Calculated properties

[r2SCAN] Cs10As2S8BrCl3 [Cm], (20-1) surface: surface energy = 0.15 J/m2
[r2SCAN] Al4C2SeS [I-4]: dω_max/dP = 8.5 cm-1/GPa, mode Grüneisen parameter γ(ω_max) = 1.29, smallest Gruneisen parameter of phonon modes at 50 cm-1 and above = -0.2, bulk modulus (K) = 115 GPa
[r2SCAN+rVV10] ruthenium aluminide (110)/monolayer zirconium diselenide: rigid work of separation = 1.39 J/m2, vertical distance between the monolayer and the surface = 2.32 Å, WF of the contact = 4.85 eV, ΔE_vac on adding the sheet = 0.207 eV
[r2SCAN] Y2Mg2Cu [Ibam]: modulus of rigidity (G) = 19.6 GPa, Young's modulus = 51.8 GPa, Poisson's ratio = 0.32, ρ_calc = 3.98 g cm⁻³, bulk modulus = 46.9 GPa, Ranganathan–Ostoja-Starzewski anisotropy index = 1.1
[HSE06] CsSbO(OH)4 [P-1]: ion-clamped dielectric constant = 2.58, refractive index = 1.61, birefringence = 0.034, sub-gap reflectivity R = 0.054, high-frequency polarizability α∞ = 11.4 Å³ per formula unit
[r2SCAN + spin-orbit coupling] Ag2GeP2 [I-42d], electron carriers (remark: The undoped crystal's own electrons and holes change the coefficient by 10 μV/K or more up to 10¹⁹ per cm³ at 300 K, up to 10¹⁹ at 600 K and up to 10²⁰ at 900 K, and the second set's often at heavier doping and lower temperature too. Those values hang on the overlap, and on giving electrons and holes the same relaxation time. r2SCAN can close a real gap. HSE06 gives these bands a gap of 0.19 eV): thermopower at 300 K for a doping level of 1e+18 cm⁻³ = -10 uV/K, thermopower at 300 K for a doping level of 1e+19 cm⁻³ = -67 uV/K, thermopower at 300 K for a doping level of 1e+20 cm⁻³ = -38 uV/K
[r2SCAN+U] LiCoGaF6 [P42nm]: energy above the hull (EAH) = 0.0 meV/atom, ρ_calc = 4.27 g cm⁻³
[r2SCAN + spin-orbit coupling] Sr2MgGe2O7 [P-421m], holes (remark: The holes are so heavy that they may hop rather than move in bands, which the calculation assumes): thermopower at 900 K for a doping level of 1e+18 cm⁻³ = 898 uV/K, thermopower at 900 K for a doping level of 1e+19 cm⁻³ = 700 uV/K, thermopower at 900 K for a doping level of 1e+20 cm⁻³ = 502 uV/K, thermopower at 900 K for a doping level of 1e+21 cm⁻³ = 302 uV/K
[r2SCAN+rVV10] SrAcGaS4 [P21/m]: cell volume per atom = 25.1 A^3/atom
[r2SCAN+rVV10] Sr2YPd3Sb4 [P-4m2]: formation energy = -0.92 eV/atom
[r2SCAN+rVV10] La7Br12Cl [R-3]: average Bader volume of La = 24.4 Å3, average Bader volume of Br = 38.1 Å3, average Bader volume of Cl = 23.8 Å3
[r2SCAN] AgGa4Al [C2/c]: 450 nm reflectance = 83 %, 550 nm reflectance = 84 %, 633 nm reflectance = 83 %, 650 nm reflectance = 83 %
[r2SCAN0] perovskite lanthanum indium oxide: computed band gap = 5.51 eV
[r2SCAN+rVV10] BaZnAs2 [Cmcm]: Ba 5d partial density of states at the Fermi level per eV per Ba atom = 0.099, Zn 3d partial density of states at the Fermi level per eV per Zn atom = 0.011, As 4s partial density of states at the Fermi level per eV per As atom = 0.026, As 4p partial density of states at the Fermi level per eV per As atom = 0.34
[r2SCAN+rVV10] CaZrBi2 [R-3m]: Ca 3d partial density of states at the Fermi level per eV per Ca atom = 0.12, Zr 4d partial density of states at the Fermi level per eV per Zr atom = 0.44, Bi 6s partial density of states at the Fermi level per eV per Bi atom = 0.001, Bi 6p partial density of states at the Fermi level per eV per Bi atom = 0.13
[r2SCAN] CrFe7 [I4/mmm]: ε2^inter(3 eV) = 18, ε2^inter(5 eV) = 7.2
[r2SCAN+U] Sr15BeCo8Nb8O48 [P1]: ρ_calc = 5.86 g cm⁻³, energy above the convex hull of competing phases = 38 meV/atom
[r2SCAN] Ca2Ag3InSn4 [P-4m2]: cell volume per atom = 25.1 A^3/atom
[r2SCAN with HSE06 band edges] tetragonal garnet calcium metagermanate, chlorine substitutional on oxygen, site 16f at 0.07 0.33 0.03, in the growth that favours it most: charge-state -1 formation energy (EF at the VB maximum) = 7.65 eV
[r2SCAN] Cu2GaAl2 [P-3m1]: bulk modulus = 111 GPa
[r2SCAN] BaPt2Ge [Pmmn]: ρλ along the worst axis = 90.7 ×10⁻¹⁶ Ω m²
[r2SCAN] kyawthuite (bismuth antimonate), 121Sb Mössbauer effect: isomer shift at Sb nuclei (InSb standard) = 7.53 mm/s, quadrupole coupling eQV_zz at the Sb site = 3.09 mm/s, antimony electric field gradient (Vzz) = -7.05 ×10²¹ V/m², electric field gradient asymmetry η at the antimony nucleus = 0.64
[r2SCAN] Fe2HfSn [Fm-3m]: bare Drude plasma energy = 2.59 eV, lowest plasmon energy ħω_pl = 17.97 eV, solar-weighted absorptance of an optically thick sample = 49 %, VLT (10 nm film) = 37 %, average imaginary part of the interband relative permittivity (800–2500 nm) = 32
[HSE06 + spin-orbit coupling] beta-Ag2Te [P21/c], electrons: maximum PF/τ at 300 K = 0.77 ×10¹⁰ W/(m K² s), maximum PF/τ at 600 K = 2.7 ×10¹⁰ W/(m K² s), maximum PF/τ at 900 K = 5.3 ×10¹⁰ W/(m K² s)
[PBEsol] Co5Ge [P-3m1], at 10 GPa: cell volume per atom = 10.4 A^3/atom
[r2SCAN] GdBi2O4F [P4/mmm]: avg. Bader charge (Gd) = 2.20 e, avg. Bader charge (Bi) = 1.92 e, avg. Bader charge (O) = -1.30 e, avg. Bader charge (F) = -0.85 e
[r2SCAN] X1-thulium monosilicate: cell volume per atom = 12.1 A^3/atom; vs measured: volume 12.20 Å³/atom (diffraction)
[r2SCAN] a-HfO2-La2O3-ZrO2-TiO2 (molar ratio 49.7:18.3:18.9:13) (remark: a learned potential made the glass): static relative permittivity εr = 20.901
[r2SCAN with HSE06 band edges] a-ZrO2 with a crystalline Ti3Ta metal gate (remark: a learned potential made the glass; doubtful): barrier height ΦBp = 4.25 eV
[r2SCAN with HSE06 band edges] MgZnS2 [Pmc21], fluorine substitutional on sulfur, site 2b at 0.5 0.34 0.87, in the growth that favours it most (remark: further charges may be stable): charge-state +1 formation energy (EF at the VB maximum) = -1.03 eV, charge-state -1 formation energy (EF at the VB maximum) = 4.94 eV
[HSE06] Rb2TlMgF5 [Immm]: computed band gap = 5.62 eV
[r2SCAN + spin-orbit coupling] BaMgZn2F8 [P-1], electrons: thermopower at 300 K for a doping level of 1e+18 cm⁻³ = -418 uV/K, thermopower at 300 K for a doping level of 1e+19 cm⁻³ = -226 uV/K, thermopower at 300 K for a doping level of 1e+20 cm⁻³ = -75 uV/K